Simulation summary

At the r2SCAN level, Ag3Pd2Sn (C2) (at 7.5 GPa) shows a unit-cell edge length a of 8.556 Å, a unit cell dimension b of 5.008 Å, a cell parameter along the c axis of 5.475 Å, a mass per unit volume of 11.21 g/cm^3, an average nearest-neighbor distance of 2.767 Å and a min. Pd–1NN distance of 2.757 Å. At the r2SCAN level, an aluminum substitutional on silicon ($\mathrm{Al_{Si}}$) (next to 3 Ge, 2 Si and 5 W) in W$_4$Ge$_3$Si$_5$ (#38) (5% Al doping) shows a unit-cell edge length a of 9.215 Å, a unit cell dimension b of 4.606 Å, a cell parameter along the c axis of 7.962 Å, an avg. dopant–NN distance (10 neighbors) of 2.664 Å and a change in cell volume per atom of 0.281 %. In experiments on Cu2CdSnSe4 (I-42m), a = 5.834, c = 11.404 Å (experimental column). According to vdW-DF2, stannite-type Cu$_2$CdSnSe$_4$ has a unit-cell edge length a of 6.111 Å and a cell parameter along the c axis of 11.994 Å. According to r2SCAN, the yttrium gallium aluminum silicide Y$_2$GaAl$_4$Si (#38) (+0.75% equibiaxial strain in (001)) has a unit-cell edge length a of 4.587 Å, a unit cell dimension b of 6.155 Å, a cell parameter along the c axis of 10.84 Å, a mass per unit volume of 4.162 g/cm^3, an average nearest-neighbor distance of 2.745 Å and a min. Al–1NN distance of 2.592 Å. According to r2SCAN+rVV10, the copper selenide Cu$_2$Se$_3$ (#63) (+2.4% equibiaxial strain in (010)) has a unit-cell edge length a of 6.445 Å, a unit cell dimension b of 12.45 Å, a cell parameter along the c axis of 5.409 Å, a mass per unit volume of 5.573 g/cm^3, an average nearest-neighbor distance of 2.415 Å and a min. Cu–1NN distance of 2.454 Å. According to HSE06, InAl4PSb4 (I-4) has a unit-cell edge length a of 9.617 Å, a cell parameter along the c axis of 6.093 Å, a mass per unit volume of 4.366 g/cm^3, an average nearest-neighbor distance of 2.550 Å, a min. Al–1NN distance of 2.410 Å and a distance from aluminum to the furthest atom in its first coordination sphere of 2.671 Å. In experiments on YN (Fm-3m), a = 4.88 Å (X-ray diffraction). According to PBE+D3, rocksalt YN (#225) has a unit-cell edge length a of 4.869 Å. At the r2SCAN level, Sc$_2$GeSe$_4$ (#141) shows a unit-cell edge length a of 7.992 Å and a cell parameter along the c axis of 11.31 Å. When CsTmCdTe3 (Cmcm) is measured, a = 4.457, b = 16.824, c = 11.696 Å (293 K, diffraction, on the paper's own axes). At the B3LYP level, CsTmCdTe3 (Cmcm) shows a unit-cell edge length a of 4.587 Å, a unit cell dimension b of 17.664 Å and a cell parameter along the c axis of 12.049 Å. Experiment gives unstrained Pd2In3 (D5_13, P-3m1) a = 4.535, c = 5.512 Å. According to r2SCAN, intermetallic Pd$_2$In$_3$ (#164) (-1.2% equibiaxial strain in (0001)) has a unit-cell edge length a of 4.506 Å, a cell parameter along the c axis of 5.615 Å, a mass per unit volume of 9.375 g/cm^3, an average nearest-neighbor distance of 2.750 Å, a min. Pd–1NN distance of 2.737 Å and a distance from palladium to the furthest atom in its first coordination sphere of 3.109 Å. At the PBEsol level, Mn4IrPdNi2 (Cmmm) (P = 10 GPa) shows a unit-cell edge length a of 5.067 Å, a unit cell dimension b of 9.925 Å, a cell parameter along the c axis of 3.547 Å, a mass per unit volume of 11.84 g/cm^3, an average nearest-neighbor distance of 2.380 Å and a ⟨d⟩ from the Ir site to its 12 NNs of 2.522 Å. At the rev-vdW-DF2 level, NbW3S7Se (P3m1) (at 2 GPa) shows a unit-cell edge length a of 3.201 Å, a cell parameter along the c axis of 24.20 Å, a mass per unit volume of 7.330 g/cm^3, an average nearest-neighbor distance of 2.434 Å, a min. Nb–1NN distance of 2.433 Å and a distance from niobium to the furthest atom in its first coordination sphere of 2.571 Å. At the r2SCAN level, intermetallic Pt$_2$NiAl$_3$ (#160) shows a unit-cell edge length a of 4.046 Å and a cell parameter along the c axis of 20.89 Å. At the r2SCAN level, intermetallic MnNiZn$_6$ (#139) (at p = 3 GPa) shows a unit-cell edge length a of 5.332 Å, a cell parameter along the c axis of 7.254 Å, a mass per unit volume of 8.146 g/cm^3, an average nearest-neighbor distance of 2.616 Å, a min. Zn–1NN distance of 2.616 Å and a distance from zinc to the furthest atom in its first coordination sphere of 2.666 Å. At the r2SCAN level, an iron substitutional on cobalt ($\mathrm{Fe_{Co}}$) in intermetallic CaCo$_2$In$_9$ (#191) (1 out of 6) shows a unit-cell edge length a of 8.709 Å, a cell parameter along the c axis of 4.163 Å, an avg. dopant–NN distance (9 neighbors) of 2.716 Å and a change in cell volume per atom of 0.063 %. Measurements on C10H10Ru (Pnma) find a = 7.108, b = 8.974, c = 12.782 Å (292 K, diffraction, on the paper's own axes). At the HSE06+D3 level, alpha-ruthenocene (C$_{10}$H$_{10}$Ru) shows a unit-cell edge length a of 7.066 Å, a unit cell dimension b of 8.868 Å, a cell parameter along the c axis of 12.79 Å, a mass per unit volume of 1.917 g/cm^3, an average nearest-neighbor distance of 1.131 Å and a min. Ru–1NN distance of 2.171 Å. According to r2SCAN, an antimony substitutional on sulfur ($\mathrm{Sb_{S}}$) (site 6 of 6) in Cd$_4$Hg$_3$S$_6$Se (#1) (1 out of 12) has a unit-cell edge length a of 4.173 Å, a unit cell dimension b of 9.564 Å, a cell parameter along the c axis of 10.40 Å, an avg. dopant–NN distance (4 neighbors) of 2.736 Å and a change in cell volume per atom of 2.127 %. According to r2SCAN+D3(BJ), the palladium gold fluoride PdAu$_2$F$_5$ (#12) (ε_[100] = +2%, uniaxial) has a unit-cell edge length a of 6.720 Å, a cell parameter along the c axis of 4.184 Å, a mass per unit volume of 8.077 g/cm^3, an average nearest-neighbor distance of 2.047 Å and an average strain perpendicular to the loading direction of -0.753 %. According to r2SCAN, intermetallic ZrRuCoGa (#216) has a unit-cell edge length a of 6.143 Å, a mass per unit volume of 9.198 g/cm^3, an average nearest-neighbor distance of 2.660 Å and a minimum atomic pair distance r$_{min}$ of 2.660 Å. At the HSE06 level, Ag$_2$SnGeBr$_6$ (#146) shows a unit-cell edge length a of 7.491 Å, a cell parameter along the c axis of 20.81 Å, a mass per unit volume of 4.367 g/cm^3, an average nearest-neighbor distance of 2.671 Å, a min. Br–1NN distance of 2.545 Å and a distance from bromine to the furthest atom in its first coordination sphere of 3.495 Å. When C2N2S3 (Pnma) is measured, a = 10.06, b = 12.715, c = 4.24 Å (diffraction, on the paper's own axes). At the HSE06+D3 level, C$_2$N$_2$S$_3$ (#62) (at p = 2 GPa) shows a unit-cell edge length a of 9.778 Å, a unit cell dimension b of 12.35 Å, a cell parameter along the c axis of 4.050 Å, a mass per unit volume of 2.012 g/cm^3, an average nearest-neighbor distance of 1.432 Å and a min. S–1NN distance of 1.672 Å. As measured, CuGaTe2 (I-42d) has a = 6.013, c = 11.93 Å (chalcopyrite, 298 K). According to PBEsol, chalcopyrite CuGaTe$_2$ (#122) has a unit-cell edge length a of 5.987 Å and a cell parameter along the c axis of 11.958 Å. According to r2SCAN, BeZn$_3$S$_2$Se$_2$ (#35) has a unit-cell edge length a of 7.615 Å, a unit cell dimension b of 7.659 Å, a cell parameter along the c axis of 5.398 Å, a mass per unit volume of 4.507 g/cm^3 and an average nearest-neighbor distance of 2.254 Å. According to r2SCAN, the yttrium nickel silicide YNi$_3$Si$_2$ (#191) has a unit-cell edge length a of 5.159 Å, a cell parameter along the c axis of 3.576 Å, a mass per unit volume of 6.469 g/cm^3 and an average nearest-neighbor distance of 2.436 Å.